Calculated properties

crystal	space group	case	theory	remark	result	measured
CaNiBN	P4/nmm	-	r2SCAN	-	field gradient Vzz (Ca) 1.50 ×10²¹ V/m²; field gradient's asymmetry (Ca) 0.00; quadrupole coupling size (Ca) 1.47 MHz; highest NQR line (Ca) 0.316 MHz; field gradient Vzz (Ni) 4.13 ×10²¹ V/m²; field gradient's asymmetry (Ni) 0.00	-
Ti10GeBi6	P-31m	-	r2SCAN	-	plasma frequency 1.87 eV; rms Fermi velocity 1.99 ×10⁵ m/s; resistivity times mean free path 31.5 ×10⁻¹⁶ Ω m²; lowest plasma frequency 1.63 eV; highest plasma frequency 2.27 eV; resistivity times mean free path along best axis 23.5 ×10⁻¹⁶ Ω m²	-
LaPtZn$_2$Ge	Imm2	-	r2SCAN	-	unscreened plasma energy of free electrons 4.89 eV; least unscreened plasma energy over polarisations 4.55 eV; lowest plasmon 13.74 eV; plasmonic quality −ε1/ε2 at 633 nm 0.16; sunlight absorbed by an opaque piece 43 %; daylight through a 10 nm film 33 %	-
Ru4O3F9	P1	-	r2SCAN	-	hole mass (at 3° from [1−10]) 9.4 m_e; hole mass (at 9° from [110]) 30 m_e	-
Mg$_2$VN$_3$	Cmc2$_1$	dysprosium-for-magnesium substitution (Dy$_{\mathrm{Mg}}$), at the allowed chemical potentials that minimize its formation energy	r2SCAN with HSE06 band edges	further charges may be stable	formation energy with Fermi level in mid gap 0.02 eV	-
CeB$_2$C$_2$	P4/mbm	-	r2SCAN	-	volume 11.1 Å³ per atom	volume = 11.19 Å³/atom (diffraction)
chalcopyrite CdSiP$_2$	-	small electron polaron	r2SCAN	no self-trapped carrier was found	trapping energy 0.00 eV	-
Y$_2$SnS$_4$	C2/m	-	r2SCAN+rVV10	-	mean Bader basin volume (Y) 14.7 Å³; mean Bader basin volume (Sn) 23.0 Å³; mean Bader basin volume (S) 32.5 Å³	-
Ge(SH)$_2$S	Imm2	-	r2SCAN+rVV10	-	hole mass (along a) 0.45 m_e; hole mass (along b) 2.6 m_e; hole mass (along c) 4.7 m_e	-
HgCd$_3$Zn$_4$Te$_8$	R3m	-	r2SCAN	-	hole mass (harmonic mean over directions) 0.191 m_e	-
BaAsSe2F	P-1	-	r2SCAN+rVV10 shifted to the HSE06 gap	-	refractive index at 589 nm (at 48° from b) 2.47; refractive index at 589 nm (at 42° from b) 2.51; refractive index at 589 nm (at 20° from a) 2.91	-
Ba7Bi(BO3)6	R-3	-	r2SCAN	-	mean phonon frequency (Ba) 96 cm-1; mean phonon frequency (Bi) 116 cm-1; mean phonon frequency (B) 870 cm-1; mean phonon frequency (O) 424 cm-1	-
C$_9$H$_{13}$NO$_3$	P$\bar{1}$	-	r2SCAN+rVV10	-	formation energy -0.36 eV per atom	-
ScGe$_2$	Cmcm	-	r2SCAN	doubtful	density of states within about 0.4 eV of the Fermi level 0.371 states/eV per atom	-
2H-MoSe$_2$	-	-	HSE06 + SOC	-	undoped Seebeck coefficient (a, 900 K) -60 μV/K	-
Sr$_2$Sn(OH)$_8$	P2$_1$/c	-	HSE06	-	theoretical least direct gap 5.85 eV; theoretical band gap with spin-orbit coupling 5.74 eV; theoretical least direct gap with spin-orbit coupling 5.85 eV	-
film of tantalum nitride (10$\bar{1}$0) (P$\bar{6}$m2) on orthorhombic cesium lead bromide (010)	-	-	r2SCAN+rVV10	-	shortest distance across 3.23 Å; interface dipole -0.20 eV	-
CdInSbTe	R3m	-	r2SCAN+rVV10	-	lattice thermal conductivity in its best direction at 300 K by the Boltzmann equation in r2SCAN 5.47 W/(m K)	-
MgZn$_2$HgSe$_4$	Aem2	-	HSE06	-	energy relative to the I-4 order 0.321 meV/atom	-
ZrPd6Cu	P4/mmm	-	r2SCAN	-	states at the Fermi level per eV per atom of its element (Zr 4d) 0.32; states at the Fermi level per eV per atom of its element (Pd 4d) 0.65; states at the Fermi level per eV per atom of its element (Cu 3d) 0.24	-
AgAuP3	C2/m	-	r2SCAN	-	vibrational free energy (50 K) 41 meV/atom; vibrational free energy (100 K) 36 meV/atom; vibrational free energy (200 K) 16 meV/atom; vibrational free energy (298 K) -13 meV/atom; vibrational free energy (600 K) -142 meV/atom; vibrational free energy (1000 K) -372 meV/atom	-
La$_2$MgZn$_4$Ge$_3$	P$\bar{4}$m2	-	r2SCAN	-	formation energy -0.51 eV per atom	-
Ba$_2$CdSeO$_6$	Fm$\bar{3}$m	-	SevenNet-0 (machine-learned potential)	-	bulk modulus 110 GPa	-
RbGdSeS	R3m	-	r2SCAN+rVV10	-	net magnetic moment 0.00 μB per atom	-
La$_5$Bi$_4$S	Immm	-	r2SCAN+rVV10	-	shear modulus 32.5 GPa; Young's modulus 82.0 GPa; Poisson ratio 0.26; density 7.60 g/cm³; hydrostatic bulk modulus 57.4 GPa; universal anisotropy index 1.6	-
WRu$_3$	Pmmn	-	r2SCAN	-	plasma frequency 5.41 eV; rms Fermi velocity 3.96 ×10⁵ m/s; resistivity times mean free path 7.32 ×10⁻¹⁶ Ω m²; lowest plasma frequency 4.49 eV; highest plasma frequency 6.59 eV; resistivity times mean free path along best axis 4.85 ×10⁻¹⁶ Ω m²	-
triclinic CaGe$_2$O$_5$	-	calculated at 300 K	r2SCAN	-	median free path (heat carriers) 29 nm; median speed (heat carriers) 3.8 km/s; median lifetime (heat carriers) 6.9 ps	-
Sr$_3$Rh$_4$Ga$_4$	I$\bar{4}$3m	-	r2SCAN	-	interband ε2 (0.5 eV) 71; interband ε2 (0.75 eV) 52; interband ε2 (1 eV) 27; interband ε2 (1.25 eV) 24; interband ε2 (1.5 eV) 18; interband ε2 (2 eV) 13	-
NaEuB$_{12}$	Fm$\bar{3}$m	-	r2SCAN	-	interband ε2 (3 eV) 5.7; interband ε2 (5 eV) 6.7	-
SrInSn	P$\bar{6}$m2	-	r2SCAN	-	plasma frequency 4.48 eV; rms Fermi velocity 8.01 ×10⁵ m/s; resistivity times mean free path 20.4 ×10⁻¹⁶ Ω m²; lowest plasma frequency 3.07 eV; highest plasma frequency 5.04 eV; resistivity times mean free path along best axis 16.6 ×10⁻¹⁶ Ω m²	-
strontium titanate/potassium niobate heterostructure, coherently strained to (001)-oriented KNbO$_3$	-	-	a dielectric-dependent hybrid + SOC	-	hole barrier from the first layer into the second 0.169 eV; theoretical first layer's gap 3.355 eV; theoretical second layer's gap 2.889 eV	-
P4/nmm BaHI(001) on F-43m GaN(110)	-	-	r2SCAN+rVV10	-	work of separation 0.54 J/m²; shortest distance across 2.82 Å; interface dipole -0.53 eV	-